DFT results

With r²SCAN+rVV10, we obtain for the (010) surface of TlTaF8 (space group P-1) (remark: the crystal distorts in a learned potential) a surface semilocal ionisation energy of 10.41 eV and a surface semilocal electron affinity of 7.22 eV.
Calculations on MgHSe (space group C2/m, No. 12) with r²SCAN+rVV10 yield an electron effective mass of 0.34 m_e.
With DFT (r2SCAN), we obtain for RbLi2BiBr3Cl3 (space group P1) (+1% biaxial strain in the (100) plane) a lowest optical phonon at the zone centre (negative if imaginary) of 36.48 cm⁻¹, a mean electronic relative permittivity of 2.902 and a long-wavelength refractive index (mean over directions) of 1.704.
Calculations on Ga3NP2 (space group I-4m2, No. 119) (-3% uniaxial strain along [001]) with hybrid DFT (HSE06) yield a theoretical smallest direct gap of 1.304 eV.
With HSE06 + spin-orbit coupling, we obtain for electrons in CaSc2O4 (space group Cmcm) a Seebeck coefficient at 300 K (doping 1e+18 per cm³) of -482 μV/K, a Seebeck coefficient at 300 K (doping 1e+19 per cm³) of -287 μV/K, a Seebeck coefficient at 300 K (doping 1e+20 per cm³) of -116 μV/K and a Seebeck coefficient at 300 K (doping 1e+21 per cm³) of -31 μV/K.
Calculations on ZnNi2Ga intermetallic (space group Fm-3m, No. 225) with DFT-PBEsol (remark: without LO-TO splitting) yield a highest zone-center phonon of 235 cm-1.
Calculations on the titanium copper nitride Ti4Cu2N (space group Fd-3m, No. 227) with DFT (r2SCAN) yield a field gradient Vzz (Cu) of -0.47 ×10²¹ V/m², a field gradient's asymmetry (Cu) of 0.00, a quadrupole coupling size (Cu) of 2.51 MHz, a highest NQR line (Cu) of 1.25 MHz, a field gradient Vzz (N) of 0.30 ×10²¹ V/m² and a field gradient's asymmetry (N) of 0.00.
Calculations on a sheet of Hf2TiTe6 (space group C2/m) (2 layers) with optPBE-vdW yield a density of states within about 0.2 eV of the Fermi level of 0.329 states/eV per atom.
Calculations on hexagonal yttrium indium oxide (space group P6_3cm, No. 185) with hybrid DFT (HSE06) yield a magnetic moment of 0.00 μB/atom.
Calculations on Rh3PtGa2 intermetallic (space group P2/m, No. 10) with DFT (r2SCAN) yield a width of hyperbolic range of 0.00 eV and a mean interband ε2 from 800 to 2500 nm of 46.
Calculations on Fe2VO3(PO4) (space group Cm, No. 8) with r²SCAN+U yield an electrons per atom (filled shells, Fe 3d) of 6.1, a band centre from the valence band top (filled shells, Fe 3d) of -3.66 eV, an electrons per atom (filled shells, V 3d) of 2.9, a band centre from the valence band top (filled shells, V 3d) of -5.28 eV, an electrons per atom (filled shells, P 3p) of 1.0 and a band centre from the valence band top (filled shells, P 3p) of -7.27 eV.
In the lab, P4O7 (P21/c) shows a volume of 15.12 Å³/atom (diffraction). Calculations on P4O7 (space group P21/c) with r²SCAN+rVV10 yield a volume of 13.8 Å³/atom.